* cotunnite HfO<sub>2</sub> in Pnma: DFT-r2SCAN isochoric molar heat capacity at 50 K 8.7 J/(mol K), isochoric molar heat capacity at 100 K 21.9 J/(mol K), isochoric molar heat capacity at 200 K 43.2 J/(mol K), isochoric molar heat capacity at 298 K 55.5 J/(mol K), isochoric molar heat capacity at 600 K 68.7 J/(mol K), isochoric molar heat capacity at 1000 K 72.6 J/(mol K); vs expt.: HfO2 (phase not stated): heat capacity 60.25 J/(mol K) (298.15 K)
* stannite Ag<sub>2</sub>CdSnS<sub>4</sub>: r²SCAN+rVV10 isochoric molar heat capacity at 50 K 76.8 J/(mol K), isochoric molar heat capacity at 100 K 123.2 J/(mol K), isochoric molar heat capacity at 200 K 169.6 J/(mol K), isochoric molar heat capacity at 298 K 184.8 J/(mol K), isochoric molar heat capacity at 600 K 196.0 J/(mol K), isochoric molar heat capacity at 1000 K 198.4 J/(mol K)
* monoclinic perovskite LaVO<sub>3</sub>: r²SCAN+U isochoric molar heat capacity at 50 K 16.0 J/(mol K), isochoric molar heat capacity at 100 K 42.5 J/(mol K), isochoric molar heat capacity at 200 K 81.5 J/(mol K), isochoric molar heat capacity at 298 K 100.0 J/(mol K), isochoric molar heat capacity at 600 K 117.5 J/(mol K), isochoric molar heat capacity at 1000 K 122.0 J/(mol K)
* CaV<sub>2</sub>O<sub>4</sub> in C222<sub>1</sub>: r²SCAN+U isochoric molar heat capacity at 50 K 8.4 J/(mol K), isochoric molar heat capacity at 100 K 40.6 J/(mol K), isochoric molar heat capacity at 200 K 101.5 J/(mol K), isochoric molar heat capacity at 298 K 133.0 J/(mol K), isochoric molar heat capacity at 600 K 162.4 J/(mol K), isochoric molar heat capacity at 1000 K 170.1 J/(mol K)
* MgGeB<sub>2</sub>O<sub>6</sub> in C2/c: DFT-r2SCAN isochoric molar heat capacity at 50 K 7 J/(mol K), isochoric molar heat capacity at 100 K 35 J/(mol K), isochoric molar heat capacity at 200 K 98 J/(mol K), isochoric molar heat capacity at 298 K 144 J/(mol K), isochoric molar heat capacity at 600 K 210 J/(mol K), isochoric molar heat capacity at 1000 K 233 J/(mol K)
* KTb<sub>2</sub>CuS<sub>4</sub> in Cmcm: DFT-r2SCAN isochoric molar heat capacity at 50 K 59.2 J/(mol K), isochoric molar heat capacity at 100 K 122.4 J/(mol K), isochoric molar heat capacity at 200 K 172.0 J/(mol K), isochoric molar heat capacity at 298 K 186.4 J/(mol K), isochoric molar heat capacity at 600 K 196.0 J/(mol K), isochoric molar heat capacity at 1000 K 198.4 J/(mol K)
* CsRbZnBr4 in P21/m: r²SCAN+rVV10 isochoric molar heat capacity at 50 K 109.9 J/(mol K), isochoric molar heat capacity at 100 K 147.7 J/(mol K), isochoric molar heat capacity at 200 K 165.9 J/(mol K), isochoric molar heat capacity at 298 K 170.8 J/(mol K), isochoric molar heat capacity at 600 K 173.6 J/(mol K), isochoric molar heat capacity at 1000 K 174.3 J/(mol K)
* NbSe2Br2 in C2/m: r²SCAN+rVV10 isochoric molar heat capacity at 50 K 42.5 J/(mol K), isochoric molar heat capacity at 100 K 82.0 J/(mol K), isochoric molar heat capacity at 200 K 110.0 J/(mol K), isochoric molar heat capacity at 298 K 117.5 J/(mol K), isochoric molar heat capacity at 600 K 123.0 J/(mol K), isochoric molar heat capacity at 1000 K 124.0 J/(mol K)
* SnN<sub>2</sub>Se<sub>2</sub> in C2/m: r²SCAN+rVV10 isochoric molar heat capacity at 50 K 57.5 J/(mol K), isochoric molar heat capacity at 100 K 91.0 J/(mol K), isochoric molar heat capacity at 200 K 108.5 J/(mol K), isochoric molar heat capacity at 298 K 113.0 J/(mol K), isochoric molar heat capacity at 600 K 116.5 J/(mol K), isochoric molar heat capacity at 1000 K 119.5 J/(mol K)
* WCo7 in P-6m2: DFT-r2SCAN isochoric molar heat capacity at 50 K 34.4 J/(mol K), isochoric molar heat capacity at 100 K 108.8 J/(mol K), isochoric molar heat capacity at 200 K 168.0 J/(mol K), isochoric molar heat capacity at 298 K 184.8 J/(mol K), isochoric molar heat capacity at 600 K 196.0 J/(mol K), isochoric molar heat capacity at 1000 K 198.4 J/(mol K)
* YScO<sub>3</sub> in R-3: DFT-r2SCAN isochoric molar heat capacity at 50 K 10.5 J/(mol K), isochoric molar heat capacity at 100 K 35.5 J/(mol K), isochoric molar heat capacity at 200 K 78.0 J/(mol K), isochoric molar heat capacity at 298 K 98.5 J/(mol K), isochoric molar heat capacity at 600 K 117.0 J/(mol K), isochoric molar heat capacity at 1000 K 122.0 J/(mol K)
* M′-type NdTaO<sub>4</sub>: DFT-r2SCAN isochoric molar heat capacity at 50 K 19.2 J/(mol K), isochoric molar heat capacity at 100 K 50.4 J/(mol K), isochoric molar heat capacity at 200 K 92.4 J/(mol K), isochoric molar heat capacity at 298 K 114.6 J/(mol K), isochoric molar heat capacity at 600 K 138.6 J/(mol K), isochoric molar heat capacity at 1000 K 145.2 J/(mol K); vs expt.: NdTaO4 (C2/c): heat capacity 121.4 J/(mol K) (powder, 298.15 K, adiabatic calorimetry)
* BaNiP2O7 in P-1: r²SCAN+U isochoric molar heat capacity at 50 K 35 J/(mol K), isochoric molar heat capacity at 100 K 82 J/(mol K), isochoric molar heat capacity at 200 K 145 J/(mol K), isochoric molar heat capacity at 298 K 183 J/(mol K), isochoric molar heat capacity at 600 K 239 J/(mol K), isochoric molar heat capacity at 1000 K 260 J/(mol K)
* Sr2SnSe3F2 in Pnma: DFT-r2SCAN isochoric molar heat capacity at 50 K 70.4 J/(mol K), isochoric molar heat capacity at 100 K 134.4 J/(mol K), isochoric molar heat capacity at 200 K 177.6 J/(mol K), isochoric molar heat capacity at 298 K 188.8 J/(mol K), isochoric molar heat capacity at 600 K 196.8 J/(mol K), isochoric molar heat capacity at 1000 K 198.4 J/(mol K)
* MgMn<sub>3</sub>Te<sub>4</sub> in P-4m2: r²SCAN+rVV10 isochoric molar heat capacity at 50 K 84.0 J/(mol K), isochoric molar heat capacity at 100 K 142.4 J/(mol K), isochoric molar heat capacity at 200 K 180.8 J/(mol K), isochoric molar heat capacity at 298 K 190.4 J/(mol K), isochoric molar heat capacity at 600 K 197.6 J/(mol K), isochoric molar heat capacity at 1000 K 198.4 J/(mol K)
* BaZrO<sub>3</sub> in I4/mcm: DFT-r2SCAN isochoric molar heat capacity at 50 K 24.5 J/(mol K), isochoric molar heat capacity at 100 K 55.5 J/(mol K), isochoric molar heat capacity at 200 K 89.0 J/(mol K), isochoric molar heat capacity at 298 K 104.0 J/(mol K), isochoric molar heat capacity at 600 K 118.5 J/(mol K), isochoric molar heat capacity at 1000 K 122.5 J/(mol K); vs expt.: BaZrO3 (Pm-3m): heat capacity 101.7 J/(mol K) (powder, 298.15 K, drop calorimetry)
* FeSb<sub>2</sub>O<sub>6</sub> in P4<sub>2</sub>/mnm: r²SCAN+U isochoric molar heat capacity at 50 K 16.2 J/(mol K), isochoric molar heat capacity at 100 K 59.4 J/(mol K), isochoric molar heat capacity at 200 K 126.9 J/(mol K), isochoric molar heat capacity at 298 K 164.7 J/(mol K), isochoric molar heat capacity at 600 K 206.1 J/(mol K), isochoric molar heat capacity at 1000 K 216.9 J/(mol K)
* Ba<sub>2</sub>Zn<sub>2</sub>P<sub>3</sub> in C2/m: r²SCAN+rVV10 isochoric molar heat capacity at 50 K 58.8 J/(mol K), isochoric molar heat capacity at 100 K 112.7 J/(mol K), isochoric molar heat capacity at 200 K 152.6 J/(mol K), isochoric molar heat capacity at 298 K 163.8 J/(mol K), isochoric molar heat capacity at 600 K 171.5 J/(mol K), isochoric molar heat capacity at 1000 K 173.6 J/(mol K)
* CaNi2TeO6 in R3: r²SCAN+U isochoric molar heat capacity at 50 K 20 J/(mol K), isochoric molar heat capacity at 100 K 70 J/(mol K), isochoric molar heat capacity at 200 K 148 J/(mol K), isochoric molar heat capacity at 298 K 189 J/(mol K), isochoric molar heat capacity at 600 K 231 J/(mol K), isochoric molar heat capacity at 1000 K 242 J/(mol K)
* Ba(SCN)Cl in P21/m: DFT-r2SCAN isochoric molar heat capacity at 50 K 39.0 J/(mol K), isochoric molar heat capacity at 100 K 71.0 J/(mol K), isochoric molar heat capacity at 200 K 92.5 J/(mol K), isochoric molar heat capacity at 298 K 102.0 J/(mol K), isochoric molar heat capacity at 600 K 113.0 J/(mol K), isochoric molar heat capacity at 1000 K 118.5 J/(mol K)
* Mg<sub>3</sub>CdO<sub>4</sub> in Pmmm: DFT-r2SCAN isochoric molar heat capacity at 50 K 13.6 J/(mol K), isochoric molar heat capacity at 100 K 56.0 J/(mol K), isochoric molar heat capacity at 200 K 125.6 J/(mol K), isochoric molar heat capacity at 298 K 158.4 J/(mol K), isochoric molar heat capacity at 600 K 188.0 J/(mol K), isochoric molar heat capacity at 1000 K 195.2 J/(mol K)
* SrLu<sub>2</sub>O<sub>4</sub> in Fd-3m: DFT-r2SCAN isochoric molar heat capacity at 50 K 30.1 J/(mol K), isochoric molar heat capacity at 100 K 68.6 J/(mol K), isochoric molar heat capacity at 200 K 121.1 J/(mol K), isochoric molar heat capacity at 298 K 144.9 J/(mol K), isochoric molar heat capacity at 600 K 165.9 J/(mol K), isochoric molar heat capacity at 1000 K 171.5 J/(mol K)
* D019 ZrNi<sub>3</sub>: DFT-r2SCAN isochoric molar heat capacity at 50 K 17.2 J/(mol K), isochoric molar heat capacity at 100 K 55.6 J/(mol K), isochoric molar heat capacity at 200 K 84.8 J/(mol K), isochoric molar heat capacity at 298 K 92.8 J/(mol K), isochoric molar heat capacity at 600 K 98.0 J/(mol K), isochoric molar heat capacity at 1000 K 99.2 J/(mol K)
* Ba<sub>4</sub>OF<sub>6</sub> in P4<sub>2</sub>/nmc: DFT-r2SCAN isochoric molar heat capacity at 50 K 74 J/(mol K), isochoric molar heat capacity at 100 K 164 J/(mol K), isochoric molar heat capacity at 200 K 234 J/(mol K), isochoric molar heat capacity at 298 K 255 J/(mol K), isochoric molar heat capacity at 600 K 270 J/(mol K), isochoric molar heat capacity at 1000 K 273 J/(mol K)
* Sr<sub>2</sub>FeO<sub>3</sub> in Immm: r²SCAN+U isochoric molar heat capacity at 50 K 23.4 J/(mol K), isochoric molar heat capacity at 100 K 66.6 J/(mol K), isochoric molar heat capacity at 200 K 112.2 J/(mol K), isochoric molar heat capacity at 298 K 129.6 J/(mol K), isochoric molar heat capacity at 600 K 144.0 J/(mol K), isochoric molar heat capacity at 1000 K 147.6 J/(mol K)
* Ba<sub>3</sub>AlHO<sub>4</sub> in Pnma: DFT-r2SCAN isochoric molar heat capacity at 50 K 51.3 J/(mol K), isochoric molar heat capacity at 100 K 99.9 J/(mol K), isochoric molar heat capacity at 200 K 148.5 J/(mol K), isochoric molar heat capacity at 298 K 175.5 J/(mol K), isochoric molar heat capacity at 600 K 208.8 J/(mol K), isochoric molar heat capacity at 1000 K 217.8 J/(mol K)
* defect-spinel Al<sub>2</sub>S<sub>3</sub>: DFT-r2SCAN isochoric molar heat capacity at 50 K 12.0 J/(mol K), isochoric molar heat capacity at 100 K 45.0 J/(mol K), isochoric molar heat capacity at 200 K 89.0 J/(mol K), isochoric molar heat capacity at 298 K 106.0 J/(mol K), isochoric molar heat capacity at 600 K 119.5 J/(mol K), isochoric molar heat capacity at 1000 K 123.0 J/(mol K); vs expt.: Al2S3 (P61): heat capacity 105.1 J/(mol K) (298.15 K, evaluated compilation)
* TiTaC<sub>2</sub> in P4/mmm: DFT-r2SCAN isochoric molar heat capacity at 50 K 8.8 J/(mol K), isochoric molar heat capacity at 100 K 26.4 J/(mol K), isochoric molar heat capacity at 200 K 53.6 J/(mol K), isochoric molar heat capacity at 298 K 71.2 J/(mol K), isochoric molar heat capacity at 600 K 90.8 J/(mol K), isochoric molar heat capacity at 1000 K 96.4 J/(mol K)
* ThCr2Si2-type LaCo<sub>2</sub>Si<sub>2</sub>: DFT-r2SCAN isochoric molar heat capacity at 50 K 23.0 J/(mol K), isochoric molar heat capacity at 100 K 60.0 J/(mol K), isochoric molar heat capacity at 200 K 98.0 J/(mol K), isochoric molar heat capacity at 298 K 111.0 J/(mol K), isochoric molar heat capacity at 600 K 121.0 J/(mol K), isochoric molar heat capacity at 1000 K 123.5 J/(mol K)
* MgHfWO6 in P42nm: DFT-r2SCAN isochoric molar heat capacity at 50 K 23.4 J/(mol K), isochoric molar heat capacity at 100 K 63.0 J/(mol K), isochoric molar heat capacity at 200 K 129.6 J/(mol K), isochoric molar heat capacity at 298 K 167.4 J/(mol K), isochoric molar heat capacity at 600 K 206.1 J/(mol K), isochoric molar heat capacity at 1000 K 217.8 J/(mol K)
* chalcopyrite ZnGeAs<sub>2</sub>: DFT-r2SCAN isochoric molar heat capacity at 50 K 28.0 J/(mol K), isochoric molar heat capacity at 100 K 60.0 J/(mol K), isochoric molar heat capacity at 200 K 86.0 J/(mol K), isochoric molar heat capacity at 298 K 93.2 J/(mol K), isochoric molar heat capacity at 600 K 98.0 J/(mol K), isochoric molar heat capacity at 1000 K 99.2 J/(mol K)
* Mg<sub>3</sub>Ta<sub>6</sub>O<sub>11</sub> in P-3m1: DFT-r2SCAN isochoric molar heat capacity at 50 K 40 J/(mol K), isochoric molar heat capacity at 100 K 136 J/(mol K), isochoric molar heat capacity at 200 K 300 J/(mol K), isochoric molar heat capacity at 298 K 384 J/(mol K), isochoric molar heat capacity at 600 K 464 J/(mol K), isochoric molar heat capacity at 1000 K 486 J/(mol K)